{"formula": "Cs6H5Br", "sg": "C2/m", "xc": "r2SCAN+rVV10", "energy above hull (E_hull) [meV/atom]": 30, "E_coh per atom [eV atom⁻¹]": 2.05, "volumetric mass density [g/cm3]": 3.56}
{"formula": "body-centered cubic silver orthophosphate", "xc": "DFT-r2SCAN", "energy above hull (E_hull) [meV/atom]": 12, "E_coh per atom [eV atom⁻¹]": 4.14, "volumetric mass density [g/cm3]": 6.37, "measured": "density 6.37 g/cm³"}
{"formula": "iron tetrafluoride (FeF4)", "sg": "P21/c", "xc": "r2SCAN+U+rVV10", "energy above hull (E_hull) [meV/atom]": 27, "volumetric mass density [g/cm3]": 3.70}
{"formula": "Cs3ICl2", "sg": "P-3m1", "xc": "r2SCAN+rVV10", "energy above hull (E_hull) [meV/atom]": 48, "E_coh per atom [eV atom⁻¹]": 3.18, "volumetric mass density [g/cm3]": 3.60, "formation energy per atom including spin-orbit coupling [eV atom⁻¹]": -2.110}
{"formula": "SrBeZr2N4", "sg": "Cmcm", "xc": "DFT-r2SCAN", "energy above hull (E_hull) [meV/atom]": 0.0, "E_coh per atom [eV atom⁻¹]": 6.20, "volumetric mass density [g/cm3]": 5.67}
{"formula": "Ba3As4O", "sg": "P21/c", "xc": "r2SCAN+rVV10", "energy above hull (E_hull) [meV/atom]": 4, "E_coh per atom [eV atom⁻¹]": 4.19, "volumetric mass density [g/cm3]": 5.34}
{"formula": "Rb2AgPu3O12", "sg": "R-3m", "xc": "DFT-r2SCAN", "energy above hull (E_hull) [meV/atom]": 56, "E_coh per atom [eV atom⁻¹]": 4.84, "volumetric mass density [g/cm3]": 6.40, "formation energy per atom including spin-orbit coupling [eV atom⁻¹]": -2.255}
{"formula": "bismuth(III) oxide (Bi2O3)", "sg": "P1", "xc": "DFT-r2SCAN", "energy above hull (E_hull) [meV/atom]": 51, "E_coh per atom [eV atom⁻¹]": 3.85, "volumetric mass density [g/cm3]": 8.92, "formation energy per atom including spin-orbit coupling [eV atom⁻¹]": -1.060, "measured": "Bi2O3 (P21/c): cohesive energy 1735.6 kJ/mol (298 K, enthalpy of atomisation at 298.15 K), formation enthalpy -573.9 kJ/mol; Bi2O3 (bismite, P21/c): density 9 g/cm³"}
{"formula": "Ca3SeO6", "sg": "R-3", "xc": "DFT-r2SCAN", "energy above hull (E_hull) [meV/atom]": 28, "E_coh per atom [eV atom⁻¹]": 4.93, "volumetric mass density [g/cm3]": 3.74}
{"formula": "Tl3YSb2Se6", "sg": "C2/m", "xc": "r2SCAN+rVV10", "energy above hull (E_hull) [meV/atom]": 5, "E_coh per atom [eV atom⁻¹]": 3.56, "volumetric mass density [g/cm3]": 6.92, "formation energy per atom including spin-orbit coupling [eV atom⁻¹]": -0.752}
{"formula": "CaBiTi(PO4)3", "sg": "R3c", "xc": "DFT-r2SCAN", "energy above hull (E_hull) [meV/atom]": 93, "E_coh per atom [eV atom⁻¹]": 5.52, "volumetric mass density [g/cm3]": 4.04, "formation energy per atom including spin-orbit coupling [eV atom⁻¹]": -2.525}
{"formula": "PbV2O6", "sg": "Pnma", "xc": "DFT-r2SCAN", "energy above hull (E_hull) [meV/atom]": 11, "E_coh per atom [eV atom⁻¹]": 5.54, "volumetric mass density [g/cm3]": 5.89, "formation energy per atom including spin-orbit coupling [eV atom⁻¹]": -2.253, "measured": "density 5.88 g/cm³, formation enthalpy -1842 kJ/mol (room-temperature solution calorimetry)"}
{"formula": "K3CuMg2Cl9", "sg": "C2/m", "xc": "DFT-r2SCAN", "energy above hull (E_hull) [meV/atom]": 45, "E_coh per atom [eV atom⁻¹]": 3.33, "volumetric mass density [g/cm3]": 2.53}
{"formula": "C5H5CuIN3O2", "sg": "P21/c", "xc": "r2SCAN+rVV10", "energy above hull (E_hull) [meV/atom]": 338, "E_coh per atom [eV atom⁻¹]": 4.60, "volumetric mass density [g/cm3]": 2.82, "formation energy per atom including spin-orbit coupling [eV atom⁻¹]": -0.133}
{"formula": "Tl3GaTh2Te6", "sg": "C2/m", "xc": "r2SCAN+rVV10", "energy above hull (E_hull) [meV/atom]": 73, "E_coh per atom [eV atom⁻¹]": 3.99, "volumetric mass density [g/cm3]": 7.39, "formation energy per atom including spin-orbit coupling [eV atom⁻¹]": -0.799}
{"formula": "CaMn2(PO4)2", "sg": "C2/c", "xc": "r2SCAN+U", "energy above hull (E_hull) [meV/atom]": 5, "volumetric mass density [g/cm3]": 3.40}
{"formula": "Cs2Co3S4", "sg": "P63/mmc", "xc": "DFT-r2SCAN", "energy above hull (E_hull) [meV/atom]": 26, "E_coh per atom [eV atom⁻¹]": 3.87, "volumetric mass density [g/cm3]": 4.25}
{"formula": "Fr4HBr3", "sg": "Cmmm", "xc": "r2SCAN+rVV10", "energy above hull (E_hull) [meV/atom]": 62, "volumetric mass density [g/cm3]": 5.04, "formation energy per atom including spin-orbit coupling [eV atom⁻¹]": -1.490}
{"formula": "CaAg2Te2", "sg": "P-3m1", "xc": "r2SCAN+rVV10", "energy above hull (E_hull) [meV/atom]": 23, "E_coh per atom [eV atom⁻¹]": 3.51, "volumetric mass density [g/cm3]": 6.28, "formation energy per atom including spin-orbit coupling [eV atom⁻¹]": -0.788}
{"formula": "BaCuFeAmO5", "sg": "P4mm", "xc": "r2SCAN+U", "energy above hull (E_hull) [meV/atom]": 18, "volumetric mass density [g/cm3]": 8.11, "formation energy per atom including spin-orbit coupling [eV atom⁻¹]": -2.355}
{"formula": "barium trisulfide (BaS3)", "sg": "Aea2", "xc": "r2SCAN+rVV10", "energy above hull (E_hull) [meV/atom]": 54, "E_coh per atom [eV atom⁻¹]": 4.13, "volumetric mass density [g/cm3]": 3.49, "measured": "BaS3 (P-421m): density 3.94 g/cm³ (single crystal, X-ray density, X-ray diffraction)"}
{"formula": "Na2LiBi", "sg": "P63/mmc", "xc": "r2SCAN+rVV10", "energy above hull (E_hull) [meV/atom]": 1, "E_coh per atom [eV atom⁻¹]": 2.15, "volumetric mass density [g/cm3]": 4.05, "formation energy per atom including spin-orbit coupling [eV atom⁻¹]": -0.531}
{"formula": "wurtzite-stannite Cu2HgGeS4", "xc": "DFT-r2SCAN", "energy above hull (E_hull) [meV/atom]": 1, "E_coh per atom [eV atom⁻¹]": 3.37, "volumetric mass density [g/cm3]": 5.51, "formation energy per atom including spin-orbit coupling [eV atom⁻¹]": -0.379, "measured": "density 5.5185 g/cm³ (high-temperature orthorhombic, calculated from X-ray cell)"}
{"formula": "Ag2SbO4", "sg": "P4122", "xc": "DFT-r2SCAN", "energy above hull (E_hull) [meV/atom]": 78, "E_coh per atom [eV atom⁻¹]": 3.60, "volumetric mass density [g/cm3]": 6.78, "formation energy per atom including spin-orbit coupling [eV atom⁻¹]": -0.783}